Simulation summary

[PBEsol+DMFT] La4Ni2Zn2BC [I4/mmm]: γel = 16.57 mJ/(mol K²)
[PBEsol+DMFT] AlB2-type molybdenum diboride (MoB2): γel = 4.131 mJ/(mol K²) [experimental value: MoB2 (phase not stated): Sommerfeld coefficient 3.39 mJ/(mol K²)]
[PBEsol+DMFT] hcp Ru [P63/mmc], +3.38% shear strain between [1-100] and [0001]: γel = 2.210 mJ/(mol K²) [experimental value: unstrained Ru (P63/mmc): Sommerfeld coefficient 2.95 mJ/(mol K²) (from 1.5 to 4 K, from the heat capacity)]
[PBEsol+DMFT] Ti2WP2 [P4/mbm, no. 127]: γel = 7.810 mJ/(mol K²)